DFT results

| Formula | Space group | Case | lab value | Theory | Remark | Result |
|---|---|---|---|---|---|---|
| Rb2LiLuCl6 | Fm-3m | - | - | r2SCANh | - | formation enthalpy -2.42 eV/atom |
| MnCuNaTe2 | R3m | - | - | r2SCAN | - | computed E_gap 0.73 eV |
| Na6MgTiO4N12 | P2/m | - | - | r2SCANh | - | density 2.66 g/cm³; decomposition energy (negative if stable) 83 meV atom⁻¹ |
| InScN2 | R-3m | - | - | vdW-DF2 | - | lowest Γ-point phonon frequency excluding acoustic modes (imaginary reported as negative) 108.7 cm^-1 |
| SmLa3O6 | P3m1 | - | - | r2SCAN | - | formation enthalpy -3.69 eV/atom |
| Mo3W | P2/m | - | - | r2SCAN | - | Poisson's ratio (Voigt–Reuss–Hill average) 0.294; isotropic aggregate VP 6.106 km/s; transverse sound velocity vt of the polycrystalline aggregate 3.300 km/s; θD^el 437.8 K |
| A15 IrV3 | - | - | a = 4.785 Å (Cr3Si type) | r2SCAN | - | density 10.65 g/cm³; average nearest-neighbour interatomic distance 2.448 Å; lattice constant a 4.756 Å; average distance from the Ir site to its 12 nearest neighbors 2.659 Å |
| demicheleite-(I) (BiSI) | - | - | density 6.87 g/cm³ (298 K, X-ray) | rev-vdW-DF2 | - | density 6.61 g/cm³; decomposition energy (negative if stable) -17 meV atom⁻¹ |
| Au5RbP2 | I4/mmm | - | - | r2SCAN | - | density 7.77 g/cm³; decomposition energy (negative if stable) 38 meV atom⁻¹; atomization energy per atom 3.32 eV/atom |
| OsNaCs2O6 | Fmm2 | - | - | r2SCAN | - | density 5.62 g/cm³; atomization energy per atom 4.17 eV/atom |
| La2NiRuO6 | P21/c | - | - | a test of r2SCAN's magnetic order (no splitting calculated) | - | mean altermagnetic spin-splitting energy calculated with the HSE06 hybrid functional 0.000 eV |
| PtRaO3 | Pnma | - | - | r2SCAN | - | decomposition energy per O2 released 2.85 eV per molecule; relative mass loss Δm/m0 for the first O2 release step 2.6 % |
| Cu4LaBaO8 | Pmmm | - | - | r2SCAN | - | density 5.37 g/cm³; decomposition energy (negative if stable) 29 meV atom⁻¹; atomization energy per atom 4.78 eV/atom; N(EF) 0.21 per eV per atom |
| tetragonal TiPbO3 | P4mm | (001)-plane biaxial strain: +2.4% | unstrained TiPbO3 (P4mm): density 7.9 g/cm³ (single crystal); unstrained TiPbO3 (tetragonal perovskite, P4mm): a = 3.903, c = 4.144 Å (298 K) | PBEsol | doubtful | lattice parameter c 4.031 Å; density 7.984 g/cm³; longest Pb–X distance (X = first-shell neighbor) 2.826 Å; lattice strain Δd/d0 of the (001) planes -5.341 % |
| PtS | P42/mmc | - | optical gap 0.8 eV (300 K, direct), density 10.04 g/cm³ (298 K) | HSE06 | - | computed minimum direct band gap 1.82 eV; density 10.12 g/cm³; decomposition energy (negative if stable) -197 meV atom⁻¹ |
| Sn2BiTe2 | R3m | - | - | r2SCAN | - | solar absorptivity of a planar surface 26 %; plasmonic quality factor −ε1/ε2 at 532 nm 0.46; reflectivity at 532 nm 61 %; daylight transmittance at a film thickness of 10 nm 28 % |
| SrMo2N3 | P-6m2 | - | - | r2SCAN+rVV10 | - | atomic volume 11.5 Å³ per atom |
| rock-salt TiC | - | - | volume 10.13 Å³/atom (diffraction) | optB88-vdW | - | atomic volume 10.2 Å³ per atom |
| GaBAs2 | I-42d | - | - | r2SCAN+rVV10 | - | density 5.44 g/cm³; decomposition energy (negative if stable) 105 meV atom⁻¹; atomization energy per atom 4.04 eV/atom |
| Ga5Au6Ca3 | Immm | - | - | PBEsol | - | full-QHA αV/3 at 300 K (PBEsol) 21.6 ppm/K; PBEsol thermal expansion mode cancellation ratio −α_neg/α_pos at 300 K 0.0 %; PBEsol thermal expansion mismatch with 21 × 10⁻⁶/K (average linear coefficient at 300 K) 2.3 ppm/K |
| Ba2SrNb2O8 | R-3m | - | - | r2SCAN | - | atomic volume 17.0 Å³ per atom |
| MoTiC | R3m | - | - | WC | - | average DOS within approximately ±0.2 eV of the Fermi level 0.748 states/eV per atom; average Fermi velocity 2.587 10⁵ m/s |
| AlBP2 | P-4m2 | -2.25% biaxial strain in the (110) plane | - | PET-OMat-S (machine-learned potential) | - | total energy per atom referenced to zero strain 10.90 meV atom⁻¹; average in-plane stress (tensile positive) -4.930 GPa |
| Rb4Sb2O5 | P21/m | - | - | r2SCAN+rVV10 | - | density 4.43 g/cm³; decomposition energy (negative if stable) -11 meV atom⁻¹; atomization energy per atom 3.80 eV/atom |
| CoMgSi | Pnma | - | - | r2SCAN | - | formation enthalpy -0.31 eV/atom |
| Ga2TeSe | Cm | sheet, 1 layer | - | LDA | doubtful: it includes the strain energy of another functional's geometry | formation enthalpy -0.37 eV/atom |
| pyrite-type MgTe2 | Pa-3 | - | - | HSEsol | - | magnetic moment per atom 0.00 Bohr magnetons per atom |
| AlMgB | F-43m | - | - | r2SCAN | - | magnetic moment per atom 0.00 Bohr magnetons per atom |
| Sn3GeO8 | Immm | - | - | PBEsol | - | density 6.691 g/cm³; average nearest-neighbour interatomic distance 1.969 Å; lattice constant a 6.270 Å; cell parameter along the b axis 6.631 Å; lattice parameter c 6.646 Å; mean nearest-neighbour (NN) distance of tin for a coordination number of 6 2.062 Å |
| D022 Pd3Nb | I4/mmm | - | - | PBEsol | - | computed E_gap 0.00 eV |
| gray tin (Sn) | - | P = 3 GPa | Sn (Fd-3m) at ambient pressure: C12 33 GPa (inelastic neutron scattering data), C44 32 GPa (inelastic neutron scattering data); Sn (I41/amd) at ambient pressure: shear modulus 18.4 GPa (cast), Young's modulus 55 GPa (298 K); Sn (gray tin, Fd-3m) at ambient pressure: C11 69 GPa (300 K); Sn (tetragonal, I41/amd) at ambient pressure: Poisson's ratio 0.33 (298 K) | GFN1-xTB (tight binding) | - | modulus of rigidity (Hill average) 14.55 GPa; Young's modulus (Voigt–Reuss–Hill average) 40.85 GPa; elastic stiffness coefficient c11 85.04 GPa; elastic stiffness coefficient c12 63.90 GPa; elastic stiffness coefficient c44 18.02 GPa; Poisson's ratio (Voigt–Reuss–Hill average) 0.404 |
| threefold vacancy beside Ge in ZrO2 at Δμ(O) = −3.9 eV | - | - | - | HSE06 | - | E_opt of the first trapped electron 3.64 eV; effective Hubbard U of the defect -0.556 eV; binding energy 0.580 eV |